Simulation summary

1. alpha-Sn [Fd-3m], +2.25% biaxial strain in the (110) plane: DFT (PBEsol) electronic density of states near the Fermi level (within about 0.2 eV) 0.091 states/eV per atom, G_H 20.71 GPa, VRH Young's modulus 52.17 GPa, ΔE vs. the undeformed cell 7.781 meV per atom, half-trace of the in-plane stress tensor (compression negative) 1.708 GPa, Poisson's ratio (Hill) 0.260 [lab value: unstrained Sn (I41/amd): Young's modulus = 44.3 GPa (298 K), Poisson's ratio = 0.36; unstrained Sn (tetragonal, I41/amd): shear modulus = 20.38 GPa (polycrystal)]
2. rock-salt SnAs [Fm-3m], at 3 GPa: WC electronic density of states near the Fermi level (within about 0.2 eV) 0.308 states/eV per atom, average electron speed at the Fermi level 15.18 10⁵ m/s
3. AgCNi3 [Pm-3m]: DFT (PBEsol) electronic density of states near the Fermi level (within about 0.2 eV) 0.911 states/eV per atom, near-E_F spin polarization 10.15 %, largest atomic spin magnetic moment 0.155 μB
4. B2 PdCu [Pm-3m], +2% uniaxial strain along [110]: DFT (PBEsol) (remark: doubtful) electronic density of states near the Fermi level (within about 0.2 eV) 0.726 states/eV per atom